DFT results

Compound; Symmetry; Case; Theory; Result; experimental value
silver sulfide (Ag2S); P2_12_12_1, no. 19; -; PET-OMAD-S (machine-learned potential); "lowest zone-center optical phonon frequency (negative if imaginary) 40.81 1/cm; average linear thermal expansion coefficient at 300 K 23.22 10⁻⁶/K; Grüneisen parameter at 300 K 2.721; molar heat capacity at constant pressure and 300 K 76.08 J/(mol K); S_298.15 128.67 J/(mol K)"; "Ag2S (monoclinic, P21/c): standard entropy 144 J/(mol K) (298 K); Ag2S (α): heat capacity 18.287 cal/(mol K) (298 K); Ag2S (α, monoclinic, P21/c): linear thermal expansion coefficient 14 10⁻⁶/K"
cobalt monoboride (CoB); P6_3/mmc, no. 194; -; r2SCAN meta-GGA; "lowest zone-center optical phonon frequency (negative if imaginary) 277.9 1/cm; average linear thermal expansion coefficient at 300 K 6.592 10⁻⁶/K; Grüneisen parameter at 300 K 1.599; molar heat capacity at constant pressure and 300 K 36.26 J/(mol K); S_298.15 29.88 J/(mol K)"; "CoB (B27, Pnma): heat capacity 34.6 J/(mol K) (298 K); CoB (Pnma): standard entropy 30.6 J/(mol K) (298 K)"
VIrGe (vanadium iridium germanide); F-43m, no. 216; -; r2SCAN meta-GGA; "lowest zone-center optical phonon frequency (negative if imaginary) 220.9 1/cm; average linear thermal expansion coefficient at 300 K 5.860 10⁻⁶/K; Grüneisen parameter at 300 K 1.556; molar heat capacity at constant pressure and 300 K 69.15 J/(mol K); S_298.15 85.62 J/(mol K)"; -
NbPdSi; Pnma; -; PET-OMAD-S (machine-learned potential); "lowest zone-center optical phonon frequency (negative if imaginary) 106.2 1/cm; average linear thermal expansion coefficient at 300 K 9.235 10⁻⁶/K; Grüneisen parameter at 300 K 2.100; molar heat capacity at constant pressure and 300 K 68.64 J/(mol K); S_298.15 84.30 J/(mol K)"; -
WAlO4 (tungsten aluminum oxide); P2_1/c, no. 14; -; PET-OMAD-S (machine-learned potential); "lowest zone-center optical phonon frequency (negative if imaginary) 114.9 1/cm; average linear thermal expansion coefficient at 300 K 4.542 10⁻⁶/K; Grüneisen parameter at 300 K 1.031; molar heat capacity at constant pressure and 300 K 109.38 J/(mol K); S_298.15 94.50 J/(mol K)"; -
BaAg2Se2 (barium silver selenide); I4/mmm, no. 139; -; DFT (PBEsol); "lowest zone-center optical phonon frequency (negative if imaginary) 54.17 1/cm; average linear thermal expansion coefficient at 300 K 23.31 10⁻⁶/K; basal-plane linear expansion coefficient α⊥ at 300 K 28.17 10⁻⁶/K; linear thermal expansion coefficient parallel to the c axis at 300 K 13.59 10⁻⁶/K; Grüneisen parameter at 300 K 2.345; molar heat capacity at constant pressure and 300 K 128.30 J/(mol K)"; -
CdBeSe2 (cadmium beryllium selenide); Cm, no. 8; -; PET-OMAD-S (machine-learned potential); "lowest zone-center optical phonon frequency (negative if imaginary) 38.62 1/cm; average linear thermal expansion coefficient at 300 K 5.929 10⁻⁶/K; Grüneisen parameter at 300 K 0.635; molar heat capacity at constant pressure and 300 K 89.32 J/(mol K); S_298.15 131.76 J/(mol K)"; -
monoclinic hafnium oxide (HfO2); -; external pressure of 4 GPa; PET-OMAD-S (machine-learned potential); "lowest zone-center optical phonon frequency (negative if imaginary) 133.0 1/cm; average linear thermal expansion coefficient at 300 K 6.328 10⁻⁶/K; Grüneisen parameter at 300 K 1.152; molar heat capacity at constant pressure and 300 K 56.64 J/(mol K); S_298.15 54.39 J/(mol K)"; "HfO2 (P21/c) at ambient pressure: heat capacity 60.3 J/(mol K) (298.15 K, evaluated compilation); HfO2 (monoclinic, P21/c) at ambient pressure: linear thermal expansion coefficient 6.3 10⁻⁶/K (ceramic, mean value up to 1200 °C), standard entropy 59.4 J/(mol K) (298 K)"
PtSi; C2/m; -; DFT (PBEsol); "lowest zone-center optical phonon frequency (negative if imaginary) 95.13 1/cm; average linear thermal expansion coefficient at 300 K 6.098 10⁻⁶/K; Grüneisen parameter at 300 K 1.417; molar heat capacity at constant pressure and 300 K 45.26 J/(mol K); S_298.15 60.14 J/(mol K)"; PtSi (Pnma): linear thermal expansion coefficient 14 10⁻⁶/K (298 K)
InAlBSb3; Cm, no. 8; -; DFT (PBEsol); "lowest zone-center optical phonon frequency (negative if imaginary) 40.67 1/cm; average linear thermal expansion coefficient at 300 K 4.236 10⁻⁶/K; Grüneisen parameter at 300 K 0.540; molar heat capacity at constant pressure and 300 K 134.46 J/(mol K); S_298.15 202.68 J/(mol K)"; -
ordered Ge0.125Si0.875; Cmm2, no. 35; -; PET-OMAD-S (machine-learned potential); "lowest zone-center optical phonon frequency (negative if imaginary) 94.53 1/cm; average linear thermal expansion coefficient at 300 K 2.950 10⁻⁶/K; Grüneisen parameter at 300 K 0.437; molar heat capacity at constant pressure and 300 K 20.62 J/(mol K); S_298.15 22.49 J/(mol K)"; -
HgMgS2; P3m1; -; DFT (PBEsol); "lowest zone-center optical phonon frequency (negative if imaginary) 44.96 1/cm; average linear thermal expansion coefficient at 300 K 2.486 10⁻⁶/K; basal-plane linear expansion coefficient α⊥ at 300 K 3.094 10⁻⁶/K; linear thermal expansion coefficient parallel to the c axis at 300 K 1.269 10⁻⁶/K; Grüneisen parameter at 300 K 0.277; molar heat capacity at constant pressure and 300 K 91.12 J/(mol K)"; -